Crystal  Space group  Case  expt.  Method  Remark  Result
4H-SrMnO₃  P6₃/mmc  transition: Néel  Néel temperature 270 K (4H, lower transition, three-dimensional order)  r²SCAN+U fit to orders, Monte Carlo  -  T_N from exchange constants fitted to spin-configuration energies 150 K
LiVPO4  P4122  -  -  a learned potential, Reuss's bound at 300 K, on a structure that the potential relaxed and DFT didn't  -  Reuss bulk modulus at room temperature from a machine-learning interatomic potential 135.8 GPa
TiAl  P6̄m2  SL with (m, n) = (3, 3)  -  EAM (force field)  -  volume per atom 18 Å³ per atom
ZrAgSn  P6₃mc  -  -  GGA-PBEsol  -  resistivity ρ at 300 K 62 μΩ cm
AgAuBr₂Cl₂  C2/c  -  -  vdW-DF3-opt2  -  magnetic moment per atom 0.0 μB per atom
Ga₂SnI₄  C2/m  -  -  r2SCAN meta-GGA  -  r2SCAN-calculated ε_inf 8.01
GaCu₂  I4/mmm  -  -  GGA-PBEsol  without LO-TO splitting  maximum zone-center phonon frequency (no LO-TO splitting) 199 cm-1
Mg2Si  Fm-3m  -  thermal conductivity 8 W/(m K) (300 K, lattice part, approximate)  GGA-PBEsol  -  lowest optical-branch frequency at the BZ center (negative for an imaginary mode) 260.6 cm-1; average κ_L at room temperature 10.48 W/(m·K); mean phonon thermal conductivity κ_ph at room temperature, excluding phonon-isotope scattering 11.12 W/(m·K)
MoPSe₂  P3̄m1  -  -  r²SCAN+D4  -  volume per atom 21 Å³ per atom
ZrO2  P42/nmc  +3% uniaxial strain along [110]  -  GGA-PBE  -  electron effective mass 0.78 mₑ
ZrBe13  Fm-3c  -  -  r²SCAN+rVV10  -  volume per atom 9 Å³ per atom
HfZr₂VO₈  Amm2  -  -  GGA-PBEsol  -  density ρ 7.068 g/cc; average nearest-neighbor distance 2.002 Å; a-axis lattice constant 3.501 Å; cell length b 7.057 Å; lattice parameter c 10.27 Å; mean bond length between the V site and its 4 nearest neighbours 1.946 Å
HfSSe  C2/m  2D form, 3 ML  -  r²SCAN+D3(BJ)  -  electron effective mass 0.36 mₑ
ordered Hf₀.₅Ti₁.₅AlC  P3m1  -  -  r2SCAN meta-GGA  -  lowest optical-branch frequency at the BZ center (negative for an imaginary mode) 81.89 cm-1
MoPd₃  I4/mmm  constrained to the NbPd₃ lattice  -  r2SCAN meta-GGA  -  N(E) within ~0.2 eV of E_F 0.767 states/eV per atom; mean Fermi speed 3.782 10⁵ m/s; direction-averaged Drude plasma frequency 4.686 eV; bare in-plane plasma frequency ω_p,ab 5.409 eV; intraband plasma frequency ω_p (E ∥ c) 2.717 eV; directionally averaged resistivity–mean free path product 9.896 10⁻¹⁶ Ω m²
LiCaBO₃  P6̄2m  -  -  r2SCAN meta-GGA  -  density ρ 2.53 g/cc; energy above the lowest-energy combination of other phases 38 meV atom⁻¹; E_coh 5.90 eV per atom
rock-salt NaF  Fm-3m  -2% uniaxial strain along [110]  -  GGA-PBEsol  -  lowest optical-branch frequency at the BZ center (negative for an imaginary mode) 240.8 cm-1
ordered Zr₀.₂₅Ti₀.₇₅O₂  P4̄m2  -3.6% isotropic strain within the (110) plane  -  GGA-PBEsol  -  calculated smallest direct gap 2.085 eV
LiCaSb  Pnma  -  -  r2SCAN meta-GGA  -  density ρ 3.80 g/cc; energy above the lowest-energy combination of other phases -85 meV atom⁻¹; E_coh 3.18 eV per atom
Se₂S  C2  -  -  r²SCAN+D3(BJ)  -  electron effective mass 0.22 mₑ
Ta₂I  C2/m  -  -  PW91  -  calculated energy band gap 0.0 eV
rock-salt LaP  Fm3̄m  -  volume 27.34 Å³/atom (diffraction)  TPSS  -  volume per atom 28 Å³ per atom
CsAu₂N  Fd3̄m  -  -  r²SCAN+rVV10  -  heat of formation 0.0 eV per atom
P₄S₃Br₂  Pmn2₁  -  -  r²SCAN+D4  -  magnetic moment per atom 0.0 μB per atom
LiHgN  F4̄3m  -  -  GGA-PBEsol  without LO-TO splitting  maximum zone-center phonon frequency (no LO-TO splitting) 285 cm-1
LaCu₃Se₃  R3̄  -  -  r²SCANh  -  calculated E_g (direct) 2.09 eV; density ρ 6.32 g/cc
K2Bi2Ta2WO12  R-3  -  -  r2SCAN meta-GGA  -  volume per atom 13 Å³ per atom
CaNi₂Si  Pnma  -  CaNi2Si (P63/mmc): volume 17.16 Å³/atom (diffraction)  r2SCAN meta-GGA  -  volume per atom 15 Å³ per atom
ThIrSn  P4/nmm  -  -  r2SCAN meta-GGA  -  density ρ 12.28 g/cc; energy above the lowest-energy combination of other phases 309 meV atom⁻¹; E_coh 6.10 eV per atom; electronic density of states at the Fermi level N(E_F) 0.58 per eV per atom
delafossite CuScO₂  R3̄m  -  -  r2SCAN meta-GGA  -  r2SCAN-calculated ε_inf 5.51
Mg₂Cr(PO₄)₂  P2₁/c  -  -  r²SCAN+U  -  calculated energy band gap 2.5 eV
Nb₃MoN₄  P6̄m2  -  -  r2SCAN meta-GGA  -  lowest optical-branch frequency at the BZ center (negative for an imaginary mode) 120.7 cm-1